DFT results

r²SCAN gives ErVO4 (I41/amd) (remark: 4f levels left out) a calculated minimum direct band gap of 3.33 eV.

r2SCAN+rVV10 with HSE06 band edges predicts that the tetragonal InGaAs2 (112) [zincblende (110)]/C-type Lu2O3 (110) interface has a hole barrier from InGaAs2 into Lu2O3 of 2.59 eV and an electron barrier from Lu2O3 into InGaAs2 of -2.56 eV.

r2SCAN with HSE06 band edges predicts that interstitial H in Rb2NaHoF6 (I4/m) (in the growth that favours it most) has an E_form at the VBM (q = +1) of -3.49 eV, an E_form at the VBM (q = 0) of 3.40 eV and an E_form at the VBM (q = -1) of 8.83 eV.

In experiments on SnS (Pnma), the electronic permittivity is 19 (single crystal, along b, 300 K, oscillator fit to polarised far-infrared reflectivity). In experiments on SnS (orthorhombic), the refractive index is 3.6 (single crystal, infrared, extrapolated to zero wavelength, excluding lattice and free-carrier parts, infrared reflection). HSE06 gives tin monosulfide (SnS) (Cmcm) a clamped-ion dielectric permittivity ε(∞) of 7.11, a n of 2.67, an optical birefringence of 0.888, a below-gap reflectance of 0.206 and an electronic contribution to the polarizability of 9.60 Å³ per formula unit.

r2SCAN shifted to the HSE06 gap+SOC predicts that FrIO8P2 (C2/m) has a refractive index n (λ → ∞) of 1.90, a clamped-ion dielectric permittivity ε(∞) of 3.59, a RI at 589 nm of 1.97, a long-wavelength birefringence of 0.090, an optical anisotropy Δn (589 nm) of 0.114 and an Abbe number V_d of 14.

r²SCAN predicts that a neutral chlorine vacancy defect (Vac(Cl)) (next to 1 Mn) in francium manganese chloride (Fr2MnCl4) (I4/mmm) (cell size N_atoms = 28) has a total magnetic moment per cell of 1 μB and a maximum local spin moment of 4.537 μB.

r²SCAN predicts that intermetallic Sc4TiAl3 (P4/mmm) has a cell volume per atom of 19.8 Å3/atom.

r²SCAN predicts that FeIr4 (C2/m) has a density of states N(E) averaged over approximately E_F ± 0.4 eV of 0.772 states/eV per atom and a maximum local spin moment of 3.205 μB.

r2SCAN+U predicts that potassium cobalt actinium fluoride (K2Co3AcF12) (R-3) has a Fermi-level density of states g(E_F) in the presence of SOC of 0.30 per eV per atom.

r²SCAN gives a neutral nitrogen vacancy defect (Va(N)) (site 1 of 3) in niobium vanadium nitride (Nb4VN5) (P-6m2) (cell size N_atoms = 40) a density of states N(E) averaged over approximately E_F ± 0.4 eV of 0.214 states/eV per atom.

r2SCAN with HSE06 band edges gives antisite aluminum on the gallium sublattice (Al(Ga)) in gallium aluminum oxide (Ga3AlO6) (R-3) (6c position, (x, y, z) = (0, 0, 0.07), growth chemical potentials minimizing the defect's E_form) (remark: Its formation energy is below zero at every Fermi level, so either the crystal takes up this defect in bulk, or a competing phase that would limit it isn't listed) a formation energy ΔE_f with the Fermi level at the center of the bandgap of -0.16 eV.

r2SCAN+rVV10 gives F2N2O4Xe (P-1) an elastic stiffness constant C45 of 1.6 GPa, an elastic stiffness constant C46 of 0.6 GPa and an elastic stiffness constant C56 of -4.3 GPa.

the study of a defect (r2SCAN, against HSE06's band edges, with one trapped carrier's self-interaction removed) predicts that a chlorine-on-oxygen substitution (Cl(O)) in yttrium aluminum hafnium oxide (YAlHf2O7) (Cmcm) has an E_form (mid-gap Fermi level, growth conditions favoring the defect) of 0.83 eV.

r2SCAN with HSE06 band edges gives a nitrogen-on-sulfur substitution (N(S)) in Ag2CdS2Se2Si (C2) a number of unpaired electrons in the 0 charge state of 1 and a number of unpaired electrons in the -1 charge state of 0.00.

r²SCAN predicts that CsRb2K3TeS2Se3 (P1) has a directional harmonic mean hole mass ⟨1/m_h*⟩⁻¹ of 2.511 m0, a maximum phonon frequency at Γ (simulation cell) of 363.3 cm-1 and a mixing enthalpy with respect to R3 Rb3K3TeS2Se3 and R3 Cs3K3TeS2Se3 of 1.757 meV/atom.

SOGGA gives Sc2FeRuIn2 (Amm2) (+2.4% uniaxial strain along [100]) a wavenumber of the lowest-lying optical phonon at the Brillouin zone centre (negative if imaginary) of 108.5 cm-1.